Y-Pd-Sn compound Y3PdSn3 (C2/m, #12)
functional: r²SCAN
elastic shear modulus: 41 GPa
Young's modulus: 104 GPa

Mg-Rh-Ag-In compound Mg5Rh2AgIn2 (P4/mbm, #127)
functional: r²SCAN
ρλ along the worst axis: 35.3 ×10⁻¹⁶ Ω m²

Cs4Mg3H10 (Cmce), at 300 K
functional: r²SCAN
lattice thermal conductivity along the a axis within a single 100 nm grain: 1.9 W/mK
lattice thermal conductivity along the b axis within a single 100 nm grain: 1.1 W/mK
lattice contribution to the thermal conductivity along c within one grain of size 100 nm: 1.1 W/mK

FeVTe4 (Pmn21)
functional: r2SCAN+rVV10
mean net atomic charge of Fe from Bader analysis: 0.44 e
mean net atomic charge of V from Bader analysis: 1.12 e
mean net atomic charge of Te from Bader analysis: -0.39 e

AlB2-type chromium diboride
functional: vdW-DF3-opt2
isotropic shear modulus: 193 GPa
isotropic modulus of elasticity E: 467 GPa
Poisson's ratio of a randomly oriented polycrystal: 0.208
C11: 620 GPa
C12: 145 GPa
C13: 114 GPa
experiment: shear modulus = 175 GPa (single crystal, 300 K, rectangular parallelepiped resonance), Young's modulus = 540 GPa, Poisson's ratio = 0.206 (single crystal, 300 K, rectangular parallelepiped resonance), C11 = 583.7 GPa (single crystal, 300 K, rectangular parallelepiped resonance), C12 = 117.3 GPa (single crystal, 300 K, rectangular parallelepiped resonance), C13 = 119.7 GPa (single crystal, 300 K, rectangular parallelepiped resonance)

C6H2F4O2 (P2_1/c, #14), +3% biaxial strain in the (010) plane, other dimensions held
functional: DD-RSH-CAM
theoretical E_g^dir: 6.729 eV

calcium manganese chromium selenide CaMnCr4Se8 (F-43m, #216), +0.5% uniaxial strain along [111]
functional: HSE06
maximum spin magnetic moment on a single atom: 4.560 Bohr magnetons
elastic strain energy: 0.130 meV/atom
longitudinal stress in uniaxial tension (+) or compression (−): 0.362 GPa

lanthanum gold germanide LaAu3Ge2 (C2/m, #12)
functional: r²SCAN
Au–Ge nearest-neighbor distance: 2.52 angstrom
La–Au nearest-neighbor distance: 3.08 angstrom
La–Ge nearest-neighbor distance: 3.23 angstrom

Cr(110) on YAlO3(100) (orthorhombic perovskite structure)
functional: r2SCAN+rVV10
interfacial separation: 1.62 angstrom

calcium palladium phosphide Ca2Pd6P (R-3m, #166)
functional: r²SCAN
ε_1 at 633 nm: -0.25
dielectric loss factor ε″ at 633 nm wavelength: 12

K2PtTe2 (Immm)
functional: PBEsol
softest optical mode frequency at q = 0 (negative if unstable): 46.65 1/cm
average ε_∞: 7.441
static refractive index n(0) averaged over directions: 2.728

ramsdellite titanium dioxide, p-type transport
functional: HSE06 + spin-orbit coupling
maximum PF/τ at 300 K with a Seebeck coefficient of at least 100 μV/K in magnitude: 10 ×10¹⁰ W/(m K² s)